CrVO4-type AlPO₄; DFT-r2SCAN; electronic contribution to the dielectric constant from r2SCAN 2.68 [measured: AlPO4 (P3221): electronic permittivity = 2.32 (in the basal plane, optical value quoted from Weber's handbook)]
Mg₂CdO₃ (I4/mmm); DFT-r2SCAN; electronic contribution to the dielectric constant from r2SCAN 3.77
Y₃InO₆ (R3̄); DFT-r2SCAN; electronic contribution to the dielectric constant from r2SCAN 3.80
columbite MgNb₂O₆; DFT-r2SCAN; electronic contribution to the dielectric constant from r2SCAN 4.56